Calculated properties

Q: What does DFT-HSE06 give for Au4Br3Cl in Cmm2?
A: The calculated band gap is 2.6 eV.

Q: What does G0W0 with spin-orbit coupling give for RhI2Br in C2/m?
A: The calculated band gap is 2.0 eV.

Q: What does GW (G0W0@PBE) give for B2AsSb in P-4m2 (+2.4% biaxial strain in the (001) plane)?
A: The calculated band gap is 1.0 eV.

Q: What does DFT-r2SCAN give for Li7N2Cl in Cmcm?
A: The calculated band gap is 2.4 eV.

Q: What does DFT-HSE06 give for La2MoO6 in C2?
A: The calculated band gap is 4.9 eV.
Measurements on La2MoO6 (I-42m) find a band gap of 3.65 eV (powder, absorption edge from reflection spectrum).

Task: estimate the GW (G0W0@PBEsol) result for Ruddlesden-Popper strontium orthotitanate in I4/mmm (at 8 GPa).
Answer: calculated band gap 4.0 eV
Experiment gives Sr2TiO4 (I4/mmm) at ambient pressure a band gap of 3.52 eV (powder, 295 K, diffuse reflectance).

Task: estimate the PBE0@PBE result for cubic antiperovskite potassium auride oxide.
Answer: calculated band gap 2.6 eV

Task: estimate the DFT-PBEsol result for rutile tin dioxide (-1% uniaxial strain along [001]).
Answer: calculated band gap 0.9 eV
In experiments on unstrained SnO2 (P42/mnm), the band gap is 3.5 eV (approximate).

Task: estimate the PBE0@PBE result for Sr2Pt3O8 in R-3m.
Answer: calculated band gap 3.0 eV

Q: What does DFT-r2SCAN give for Mg2HgAl in P4/mmm?
A: The calculated band gap is 0.0 eV.

Task: estimate the DFT-r2SCAN result for CaZnSi in F-43m.
Answer: calculated band gap 0.0 eV

Task: estimate the PBE0 result for PBr3 (phosphorus tribromide) in P63 (-0.5% biaxial strain in the (0001) plane).
Answer: calculated band gap 4.7 eV

Q: What does r2SCAN+rVV10 give for Pb9As4S15 in R3m?
A: The calculated band gap is 1.8 eV.
In the lab, it shows a band gap of 1.59 eV (gratonite, powder, diffuse reflectance spectroscopy).

Q: What does DFT-HSE06 give for SrBe(CO3)2 in C2?
A: The calculated band gap is 7.2 eV.

Q: What does DFT-HSE06 give for Cs3Bi (cesium bismuthide) in Fm-3m?
A: The calculated band gap is 1.0 eV.
When it is measured, the band gap is 0.55 eV (β).

Q: What does DFT-PBE give for Li4H3Cl in Pm-3m?
A: The calculated band gap is 4.1 eV.